DFT results

* Al2GaInN4 [I-4, no. 82]: r2SCAN meta-GGA (remark: doubtful: it includes the strain energy of another functional's geometry) formation energy from the elements -0.94 eV/atom
* Ruddlesden-Popper HfSr2O4: HSE06, of the electrons alone, at long wavelengths birefringence Δn 0.021, RI 1.903
* Ba(OH)2·H2O [Cm, no. 8]: r²SCAN+rVV10 crystal density 3.93 g/cm³, energy relative to the most stable decomposition products 29 meV atom⁻¹, atomisation energy per atom 4.14 eV/atom [measured: Ba(OH)2(H2O) (phase not stated): density = 3.743 g/cm³ (298 K)]
* δ′-niobium nitride, +2.4% biaxial strain in the (0001) plane: AM05 calculated bandgap 0.00 eV [measured: unstrained NbN (phase not stated): band gap = 0 eV (a metal, no gap)]
* potassium chromite [R-3m, no. 166]: r²SCAN+rVV10 crystal density 4.33 g/cm³, atomisation energy per atom 4.80 eV/atom
* YAuSi [P63/mmc], (10-13) surface: r2SCAN meta-GGA surface energy γ 1.35 J m-2
* AlBeCoLi [P4mm, no. 99]: isotropic Eliashberg theory in PBEsol superconducting critical temperature T_c from the isotropic Eliashberg equations 0.0 K
* AgSbKr2Cl6 [Fm-3m]: r2SCAN meta-GGA crystal density 3.65 g/cm³, atomisation energy per atom 1.89 eV/atom
* Rh4Ir5Au [P4mm]: DFT (PBEsol) crystal density 18.46 g/cm³, density of states at the Fermi energy 1.01 per eV per atom
* copper scandium oxide [R-3m, no. 166]: DFT (PBEsol) wavenumber of the lowest-lying optical phonon at the Brillouin zone centre (negative if imaginary) -118.2 1/cm
* TlMgVO4 [R3]: an optimally tuned hybrid (PBE-based) tuned fraction of short-range exact exchange 21.6 %, second central moment of the Wannier function used in the tuning procedure 1.13 Å²
* otavite (CdCO3) [R-3c]: DFT (PBE) average ε_∞ 3.322, polarization-averaged long-wavelength refractive index 1.823, n_e − n_o -0.253 [measured: refractive index = 1.605 (at 589 nm, along c, tabulated mineral optical data)]
* Cs2Na3C2N7 [Cm, no. 8]: DFT (PBEsol) magnetization M 0.00 μB per atom
* ZnPbS2 [P-4m2, no. 115]: PET-OMat-S (machine-learned potential) average volume per atom 27.2 A^3/atom
* CdSrO2 [P4/mmm, no. 123]: DFT (PBEsol) (remark: doubtful) N(E) within ~0.4 eV of E_F 0.025 states/eV per atom
* CsKSe [P4/nmm]: DFT (PBE) formation energy from the elements -1.08 eV/atom
* Hf4CN2 [I4/mmm, no. 139]: DFT (PBEsol) wavenumber of the lowest-lying optical phonon at the Brillouin zone centre (negative if imaginary) 128.7 1/cm
* CaFeO5As [C2/c, no. 15]: HSE06 hybrid DFT calculated E_g^dir 3.43 eV, crystal density 4.26 g/cm³
* Al5CrMoLi [P4/mmm, no. 123]: r2SCAN meta-GGA magnetization M 0.00 μB per atom
* TiCoNi2 [P63/mmc]: r2SCAN meta-GGA crystal density 8.15 g/cm³, energy relative to the most stable decomposition products 28 meV atom⁻¹, atomisation energy per atom 5.03 eV/atom, density of states at the Fermi energy 0.42 per eV per atom
* copper germanium telluride [Cc, no. 9]: r²SCAN+rVV10 crystal density 6.11 g/cm³, energy relative to the most stable decomposition products 17 meV atom⁻¹, atomisation energy per atom 3.40 eV/atom [measured: Cu2GeTe3 (ZnS type): density = 6.14 g/cm³ (directly measured, not X-ray)]
* zinc-blende boron phosphide [F-43m, no. 216], -1.2% biaxial strain in the (001) plane: DFT-LDA electron band mass 0.31 m0 [measured: unstrained BP (zincblende, F-43m): electron mass = 0.67 m_e (300 K)]
* fluorite cadmium fluoride, +0.8% biaxial strain in the (001) plane: MS2 electron band mass 0.38 m0 [measured: unstrained CdF2 (Fm-3m): electron mass = 0.4 m_e]
* Cu3Al [P-6m2, no. 187]: DFT (PBEsol) crystal density 7.387 g/cm³, mean nearest-neighbour distance 2.524 Å, unit cell dimension a 2.646 Å, c 8.066 Å, ⟨d⟩ from the Al site to its 12 NNs 2.594 Å